formula & space group & case & observed & functional & remark & result \\
\hline
Al4InAu3Y2 & P-4m2, tetragonal & - & - & DFT-r2SCAN & metallic, and in good metals electrons carry most of the heat & ratio of bulk to shear moduli (K/G) 2.47; longitudinal acoustic velocity 4.40 km s⁻¹; shear sound velocity 2.25 km s⁻¹; vm 2.53 km s⁻¹; T_Debye 277 K; lower limit of lattice thermal conductivity 0.67 W/m-K \\
RhNi & C2, monoclinic & - & - & r²SCAN + spin-orbit coupling & - & magnetic hardness parameter √(K/(μ₀M_s²)) 0.83; theoretical limit of the magnetic energy product (BH)_max 118 kJ/m³; spin contribution to the magnetization 0.77 T \\
AgCeI6 & P-1, triclinic & - & - & r²SCAN+rVV10 & - & occupation n_4d per Ag atom 9.8; barycentre of the filled part of the Ag 4d band referenced to the Fermi energy -3.85 eV; occupation n_5d per Ce atom 2.2; occupation n_4f per Ce atom 1.1; barycentre of the filled part of the Ce 4f band referenced to the Fermi energy -0.91 eV; occupation n_5p per I atom 5.2 \\
NbSbTe4 & Cmc21 & - & - & r²SCAN+rVV10 & - & occupation n_4d per Nb atom 4.3; barycentre of the filled part of the Nb 4d band referenced to the Fermi energy -3.01 eV; occupation n_5s per Sb atom 1.8; barycentre of the filled part of the Sb 5s band referenced to the Fermi energy -9.73 eV; occupation n_5p per Sb atom 3.0; occupation n_5s per Te atom 1.9 \\
CdAg2GeO4 & I-4, tetragonal & - & - & r²SCAN, with independent particles & - & extinction coefficient k of the film at 248 nm 0.67; index of refraction of the film at 248 nm 2.14 \\
FeCuAgO4 & C2/m, monoclinic & - & - & r²SCAN+U & - & dNN(Cu–O) 1.86 Å; dNN(Fe–O) 1.87 Å; dNN(Ag–O) 2.17 Å \\
UPbCa2S6 & R3, rhombohedral & - & - & r²SCAN+rVV10 & - & average net Bader charge per Ca atom 1.53 e; average net Bader charge per Pb atom 1.13 e; average net Bader charge per U atom 2.20 e; average net Bader charge per S atom -1.07 e \\
Ir2NbScSb2 & Pmn2_1, orthorhombic & - & - & DFT-r2SCAN & signs depend on the cell's orientation & r33^el 0.48 pm/V; r13^el -0.57 pm/V; r51^el -0.58 pm/V; r42^el 0.56 pm/V; r23^el 0.56 pm/V \\
S & Pnnm, orthorhombic & P = 6 GPa & S (Pnnm): a = 4.725, b = 9.104, c = 14.532 Å (diffraction, on the paper's own axes); S (cyclododecasulfur (S12), orthorhombic, Pnnm) at ambient pressure: density 2.04 g/cm³ (single crystal) & r²SCAN+D3(BJ) & - & lattice parameter a 4.090 Å; b 8.761 Å; c-axis lattice parameter 13.43 Å; theoretical density 2.656 g/cc; ⟨dNN⟩ 2.033 Å; min. S–1NN distance 2.030 Å \\
GdK3I6 & P2_1/c, monoclinic & - & - & DFT-r2SCAN & the magnetic order is undecided & largest local moment 7.00 μB; magnetization 0.18 T; FM stabilisation energy against the most favourable competing order 0.0 meV per magnetic atom \\
alpha-PbMgNa2 & - & - & - & DFT-r2SCAN & - & enthalpy of formation -0.3 eV/atom \\
ZnLiRbO2 & C2/m, monoclinic & - & - & DFT-r2SCAN & - & CBM effective mass 0.36 mₑ \\